When ordered Ta₀.₅Nb₀.₅ZrN₂ (space group P6̄m2) is calculated with DFT (LDA), the atomic volume is 10.8 Å3/atom.

When NbAu₂ (space group P6/mmm) is calculated with DFT-r2SCAN, the atomic volume is 17.2 Å3/atom. In the lab, NbAu2 (P6/mmm) shows a volume of 16.89 Å³/atom (diffraction).

We ran DFT-PBEsol on AgAl₃ (space group I4/mmm) and found that its electrical resistivity at 300 K is 6.4 μΩ·cm.

We ran HSE06 with spin-orbit coupling on TaIrSn (space group F-43m) and found that its SOC-included electronic gap at the HSE06 level is 1.52 eV and its E_inv (HSE06, negative for inverted bands) is 2.34 eV.

We ran rSCAN on wurtzite BP (space group P63mc) and found that its reciprocal of the direction-averaged inverse hole effective mass is 0.341 m0.

When Mo₂N (dimolybdenum nitride) (space group I4₁/amd) (ε_biax = +2.4% in the (001) plane) is calculated with DFT-PBEsol, the electronic density of states near the Fermi level (within about 0.2 eV) is 0.672 states/eV per atom, the strain-induced change in total energy is 21.29 meV/atom and the mean biaxial stress (tension positive) is 11.61 GPa.

When rhombohedral elemental antimony (under 0.5 GPa pressure) is calculated with PBEsol+SOC (remark: doubtful), the electronic density of states near the Fermi level (within about 0.2 eV) is 0.085 states/eV per atom.

We ran r²SCAN+rVV10 on Rb₄ZnBi₂ (space group C222₁) and found that its net magnetization is 0.00 Bohr magnetons per atom.

When TiH2 (space group P42/mnm) is calculated with rSCAN (remark: doubtful: it includes the strain energy of another functional's geometry), the formation energy from the elements is -0.36 eV per atom. Experimentally, TiH2 (phase not stated) has a formation enthalpy of -34.5 kcal/mol, or -0.499 eV/atom (298 K).

When ThS₂ (thorium(IV) sulfide) (space group Fm3̄m) is calculated with PBEsol, fully quasi-harmonic, the average linear CTE at 300 K from full quasi-harmonic PBEsol calculations is 9.6 ppm/K.

When Y₄ScNi₂Bi (space group I4/mcm) is calculated with DFT-PBE, the ρ is 6.13 g/cm^3, the formation energy with respect to competing phases is 16 meV/atom, the cohesion energy is 4.59 eV per atom and the DOS at the Fermi level is 1.28 per eV per atom.

We ran DFT-PBEsol on NbP (niobium monophosphide) (space group I4₁md) and found that its lattice parameter along the a axis is 3.319 Å, its c lattice constant is 11.29 Å, its ρ is 6.620 g/cm^3, its mean nearest-neighbour (NN) spacing is 2.518 Å, its minimum first-shell coordination distance d_min of P is 2.518 Å and its longest P–neighbour distance in the first coordination sphere is 2.523 Å. As measured, it has a = 3.334, c = 11.378 Å (β, NbAs type) and a density of 6.48 g/cm³ (β).

We ran DFT-r2SCAN on ZnBe₂O₃ (space group Cmc2₁) and found that its electronic dielectric permittivity εel (r2SCAN meta-GGA) is 3.36.

When 2H-tin(IV) sulfide (space group P3̄m1) (ε_biax = -0.8% in the (0001) plane) is calculated with PBE+D3(BJ), the atomic volume is 22.2 Å3/atom.

When ordered In₀.₅Sc₀.₅N (space group P3m1) is calculated with DFT-PBEsol, the elastic stiffness coefficient c33 is 157.6 GPa, the elastic stiffness coefficient c44 is 48.32 GPa, the ν (Hill average) is 0.349, the longitudinal sound velocity vl (polycrystalline) is 6.181 km/s, the transverse acoustic velocity vT in polycrystalline form is 2.980 km/s and the θD from elastic constants is 406.3 K.

We ran DFT-HSE06 on KSeO₂F (potassium fluoroselenite) (space group Pnma) and found that its theoretical lowest direct bandgap is 4.90 eV.